Crystal; Symmetry; System; Functional; Remark; Result; lab value
ErZrCo2; Fm-3m; -; PBEsol; -; magnetic moment 0.92 μB/atom; -
Gd3MnAlS7; P63; -; r2SCAN; -; "elastic constant (C11) 112 GPa; elastic constant (C12) 34.1 GPa; elastic constant (C13) 45.2 GPa; elastic constant (C33) 94.3 GPa; elastic constant (C44) 41.3 GPa"; -
fluorite ThO2; -; -; r2SCAN; without LO-TO splitting; highest zone-center phonon 450 cm-1; highest zone-centre phonon 466 cm⁻¹ (by Raman spectroscopy, on a single crystal)
Hf4Zn; I4/mmm; -; r2SCAN; -; "reflectance (450 nm) 46 %; reflectance (550 nm) 50 %; reflectance (633 nm) 51 %; reflectance (650 nm) 52 %"; -
Fe3Ni2; P4/mmm; under uniaxial strain of +0.8% in the [100] direction; PBEsol; -; calculated band gap 0.00 eV; -
GaS/Sb2Te2Se bilayer; -; -; r²SCAN+rVV10; -; "binding energy 13.4 meV/Å²; spacing 3.60 Å; interface dipole -0.0107 eV"; -
Ba4MnFeWSbO12; P42mc; -; HSE06; -; mean altermagnetic splitting in HSE06 0.178 eV; -
Ca2CuAl3; P63/mmc; -; r2SCAN; -; "plasma energy 3.6 eV; root mean square Fermi speed 0.55 ×10⁶ m/s; states of both spins at Fermi level 0.33 per eV per atom; electron phonon coupling lambda 0.25; transport electron phonon coupling 0.26; phonon energy below which half of the transport coupling lies 24 meV"; -
L21 ScAu2Al; -; -; PBEsol; -; "shear modulus 25 GPa; Young's modulus 70 GPa"; -
Co3CrN4; I-42m; -; HSE06; -; calculated band gap 0.00 eV; -
ZnO; P63mc; -; r2SCAN; -; "largest Pockels coefficient 4.25 pm/V; largest n3r 40.0 pm/V; largest n3r over the permittivity along the field 4.24 pm/V"; -
ZrIn3; I4/mmm; (112) surface, slab: large; RPBE; -; adsorption energy of NH3 by RPBE -0.78 eV; -
KPHSe3; C2/m; -; r²SCAN+rVV10; -; "energy above hull 13 meV/atom; cohesive energy 3.00 eV/atom; density 3.42 g/cm³"; -
Sr2Cu(AsO4)2; C2/m; -; r2SCAN; -; "shear modulus 20.3 GPa; Young's modulus 55.1 GPa; Poisson ratio 0.36; density 4.29 g/cm³; hydrostatic bulk modulus 60.9 GPa; universal anisotropy index 5.3"; -
Tl3BSe3; P21/m; -; r²SCAN+rVV10; -; "electron mass (along b) 0.20 m_e; electron mass (at 16° from a) 0.25 m_e; electron mass (at 16° from the normal to the ab plane) 0.94 m_e"; -
SmPt4In; F-43m; (111) surface, top layer half a layer of In, then Pt; r2SCAN; -; work function 4.10 eV; -